Benchmark for orthorhombic CsPbCl3 (Pnma)

### Heat capacity at 300 K
| source | value | notes |
|---|---|---|
| experiment | 121.4 J/(mol K) | heat capacity, 298 K, pulse transient |
| r2SCAN+rVV10, quasi-harmonic to first order, at constant pressure, with the electrons' part, if any | 127.5 J/(K mol CsPbCl3) | calculated |

### Bulk modulus
| source | value | notes |
|---|---|---|
| experiment | 19 GPa | orthorhombic perovskite, 300 K, high-pressure synchrotron powder XRD |
| experiment | 25.4 GPa | 3D perovskite, single crystal, equation-of-state fit to published single-crystal X-ray data |
| r2SCAN+rVV10 | 24 GPa | calculated |

### Density
| source | value | notes |
|---|---|---|
| experiment | 4.24 g/cm³ | orthorhombic, 298 K |
| r²SCAN | 4.17 g/cm³ | calculated |
| PBE | 4.17 g/cm³ | calculated |
| r2SCAN+rVV10 | 4.29 g/cm³ | calculated |

### Thermal expansion at 300 K
| source | value | notes |
|---|---|---|
| experiment | 42 10⁻⁶/K | 295 K |
| r2SCAN+rVV10, quasi-harmonic to first order | 28.3 10⁻⁶/K | calculated |